Calculated properties

Compound, Symmetry, Case, Method, Remark, Result, experimental value
Cr1 S3 Sm1, No. 62, -, r²SCAN, -, K/G 1.71; longitudinal wave speed cL 5.67 km s⁻¹; shear-wave speed cs 3.25 km s⁻¹; Debye sound velocity vD 3.61 km s⁻¹; θD 405 K; theoretical minimum κL 0.96 W/(m·K), -
In1 Pt1, No. 194, -, PBEsol, -, electronic DOS in a window of about ±0.2 eV centered on the Fermi energy 0.331 states/eV per atom; average Fermi velocity 8.744 10⁵ m/s; directionally averaged bare plasma frequency 6.628 eV; ab-plane unscreened plasma frequency 7.275 eV; intraband plasma frequency ωp (E ∥ c) 5.092 eV; directionally averaged resistivity–mean free path product 12.40 10⁻¹⁶ Ω m², -
antifluorite magnesium silicide, -, +2% biaxial strain in the (111) plane, N12, -, softest optical mode frequency at q = 0 (negative if unstable) 250.3 cm-1, -
ordered Sc0.75In0.25N, No. 59, -, PET-OMat-S (machine-learned potential), -, volume 11.9 Å^3/atom, -
C2 Sn1 V4 Zn1, No. 187, -, r²SCAN, -, V 3d orbital occupancy per atom 3.9; centroid of the occupied V 3d PDOS (EF = 0) -2.44 eV; Zn 3d orbital occupancy per atom 10; centroid of the occupied Zn 3d PDOS (EF = 0) -6.93 eV; Sn 5s orbital occupancy per atom 1.4; centroid of the occupied Sn 5s PDOS (EF = 0) -8.20 eV, -
Cu2 S2 Se1 Si1, No. 44, -, r²SCAN, -, stiffness matrix element C44 50.4 GPa; stiffness matrix element C55 45.6 GPa; stiffness matrix element C66 22.7 GPa, -
MgCr2ZrTe5, Pmn21, -, r2SCAN+rVV10, -, enthalpy of formation -0.72 eV atom⁻¹, -
Y2CoAuAl4, Amm2, -, r²SCAN, -, stiffness matrix element C44 51.2 GPa; stiffness matrix element C55 60.8 GPa; stiffness matrix element C66 97.5 GPa, -
Cr1 F9 Ti2, No. 5, -, r2SCAN+U and HSE06, -, high-frequency dielectric constant 2.28; ionic permittivity 3.53; refr. index 1.51; linear birefringence 0.017; sub-bandgap reflectance 0.041; optical polarizability 12.7 Å³ per formula unit, -
Ba1 Ge3 O9 Zr1, No. 188, -, HSE06, -, high-frequency dielectric constant 2.97; refr. index 1.72; linear birefringence 0.022; sub-bandgap reflectance 0.071; optical polarizability 20.8 Å³ per formula unit, -
Sc2HfIr3Ge3, Amm2, -, r²SCAN, -, Bader volume averaged over Sc sites 10.4 Å3; Bader volume averaged over Hf sites 13.5 Å3; Bader volume averaged over Ir sites 21.3 Å3; Bader volume averaged over Ge sites 16.5 Å3, -
strontium pyroantimonate weberite, -, -, HSE06, -, calculated E_gap 3.31 eV, band gap = 4.0 eV (weberite)
BaMgGe, P4/nmm, -, r²SCAN, -, mean phonon frequency 138 cm-1; TD derived from the average phonon frequency 264 K; max. phononic bandgap width 28 cm-1; ZPVE 25.6 meV per atom; isochoric specific heat capacity (298 K) 0.306 J g⁻¹ K⁻¹, -
Au2 Pd1 Rh1 Sr8, No. 10, -, r²SCAN, -, main component Vzz of the EFG tensor at Rh -1.58 ×10²¹ V/m²; main component Vzz of the EFG tensor at Pd -2.74 ×10²¹ V/m²; (Vxx − Vyy)/Vzz at the Pd site 0.21; unsigned quadrupole coupling constant (QCC) of Pd 43.8 MHz; highest zero-field quadrupole resonance frequency of the Pd nuclei 13.0 MHz, -
chalcopyrite magnesium silicon arsenide, -, -0.8% biaxial strain in the (100) plane, EV93, -, calculated Eg (direct) 1.568 eV, unstrained MgSiAs2 (I-42d): optical gap = 1.83 eV (at an unstated temperature)
Y2AuGa, Amm2, -, r²SCAN, -, stiffness matrix element C44 22.3 GPa; stiffness matrix element C55 57.6 GPa; stiffness matrix element C66 66.3 GPa, -
Ir1 K2 O2 Rb1, No. 58, -, r²SCAN, -, me* (DOS) 25 m0; CB effective density of states at 300 K 3.1e+21 per cm³; separation between the lowest conduction band and the next one of the same spin 0.00 eV; valence-band density-of-states effective mass 38 m0; Nv at 300 K 5.9e+21 per cm³; energy separation to the next valence band of the same spin 0.00 eV, -
(NH4)2CrCl5·H2O, No. 62, -, r2SCAN+U+rVV10, -, conduction-band effective mass 4.30 m0, -
AlBP2, Pmc21, -, r²SCAN, -, largest normal-mode wavenumber at the simulation cell's Brillouin-zone center 696.4 cm-1; mixing energy relative to BP and AlP in the P63mc structure 223.6 meV per atom, -
Ag1 Cl8 Cu2 Pu1, No. 2, -, r2SCAN+U+rVV10, -, main component Vzz of the EFG tensor at Ag 4.80 ×10²¹ V/m²; (Vxx − Vyy)/Vzz at the Ag site 0.75; main component Vzz of the EFG tensor at Cu -7.83 ×10²¹ V/m²; (Vxx − Vyy)/Vzz at the Cu site 0.27; unsigned quadrupole coupling constant (QCC) of Cu 41.6 MHz; highest zero-field quadrupole resonance frequency of the Cu nuclei 21.1 MHz, -
Al1 Fe4 Si2 V1, No. 166, -, r²SCAN, -, wavenumber ν̃ of the most intense IR line 294 cm-1; IIR of the strongest band 4838 km/mol; total integrated IR intensity 13556 km/mol; highest infrared-active longitudinal optical mode frequency 455 cm-1, -
Ba1 O5 Pd1 Y2, No. 127, conduction-band electrons, r2SCAN+SOC, -, absolute Seebeck coefficient S(T = 300 K) at doping level N = 1e+18 cm⁻³ -755 uV/K; absolute Seebeck coefficient S(T = 300 K) at doping level N = 1e+19 cm⁻³ -556 uV/K; absolute Seebeck coefficient S(T = 300 K) at doping level N = 1e+20 cm⁻³ -358 uV/K; absolute Seebeck coefficient S(T = 300 K) at doping level N = 1e+21 cm⁻³ -164 uV/K, -
"largely disordered MgY/a-Al2O3 gate stack, with 4.5 O/nm² at the interface", -, -, r²SCAN, a learned potential made the glass; this method failed its lab check, eWF 3.138 eV, -
K3Ce2PuSe6, C2/m, -, r2SCAN+rVV10, -, Bader volume averaged over K sites 21.6 Å3; Bader volume averaged over Ce sites 21.5 Å3; Bader volume averaged over Pu sites 22.0 Å3; Bader volume averaged over Se sites 39.8 Å3, -